First-principles data

formula	symmetry	case	method	remark	result	lab value
Al₁₉Co₆(001) slab	C2/m, #12	NSP calculation	r2SCAN meta-GGA	-	E_surf 1.5 J m-2	-
312 MAX phase SnTi₃C₂(0001) slab	-	-	PET-MAD, on structures that it relaxed and DFT didn't	on the Ti side of (0001), with the saddle 0.86 eV below the gas	dissociative adsorption barrier of gas-phase H₂O (MLIP, on MLIP-relaxed structures) 0.00 eV	-
orthorhombic VTbO₃	-	-	r2SCAN+U	-	theoretical density 7.55 g/cm3; E_compound − E_competing phases -66 meV atom⁻¹	-
chalcopyrite silver aluminum selenide	-	ε_[001] = -1%, uniaxial	HSE06 hybrid DFT	-	computed bandgap 2.3 eV	unstrained AgAlSe2 (I-42d): band gap = 2.55 eV